Simulation summary

compound	symmetry	system	functional	result	expt.
diamond-cubic germanium (Ge)	-	-	PBEsol	Cp (300 K) 23.22 J/(mol K); 298.15 K entropy 32.51 J/(mol K)	heat capacity = 22.2 J/(mol K) (diamond cubic, 293 K), standard entropy = 31.1 J/(mol K) (298.15 K, evaluated compilation)
rock-salt RbI	Fm-3m	at 1 GPa	PBEsol	Cp (300 K) 51.26 J/(mol K); 298.15 K entropy 112.52 J/(mol K)	RbI (Fm-3m) at ambient pressure: heat capacity = 53.2 J/(mol K) (298 K); RbI (cubic, Fm-3m) at ambient pressure: standard entropy = 118 J/(mol K) (298 K)
body-centered cubic lithium (Li)	-	3 GPa	PBE	Cp (300 K) 22.47 J/(mol K); 298.15 K entropy 24.98 J/(mol K)	Li (Im-3m) at ambient pressure: heat capacity = 24.8 J/(mol K) (298.15 K, evaluated compilation); Li (Na type (bcc), Im-3m) at ambient pressure: standard entropy = 29.1 J/(mol K) (298 K)
sodium (Na)	C2/m, no. 12	-	PBEsol	Cp (300 K) 26.07 J/(mol K); 298.15 K entropy 47.36 J/(mol K)	Na (Im-3m): standard entropy = 51.21 J/(mol K) (298 K); Na (bcc, Im-3m): heat capacity = 28.4 J/(mol K) (298 K)
cubic aluminum antimonide (AlSb)	-	6 GPa	LDA	Cp (300 K) 44.48 J/(mol K); 298.15 K entropy 64.62 J/(mol K)	AlSb (F-43m) at ambient pressure: heat capacity = 46.4 J/(mol K) (298 K), standard entropy = 15.36 cal/(mol K) (298 K)
rock salt yttrium bismuthide (YBi)	Fm3̄m, no. 225	-	PBEsol	Cp (300 K) 49.40 J/(mol K); 298.15 K entropy 87.24 J/(mol K)	-
ZrCO₄	I4₁/amd, no. 141	-	PBEsol	Cp (300 K) 90.48 J/(mol K); 298.15 K entropy 70.86 J/(mol K); long-wavelength refractive index n_∞ averaged over polarisation directions 2.136; optical birefringence (extraordinary minus ordinary) 0.161	-
barium-I (Ba)	-	3 GPa	PBEsol	Cp (300 K) 25.60 J/(mol K); 298.15 K entropy 60.21 J/(mol K)	Ba (Im-3m) at ambient pressure: standard entropy = 62.48 J/(mol K) (298 K); Ba (bcc, Im-3m) at ambient pressure: heat capacity = 28.07 J/(mol K) (298 K)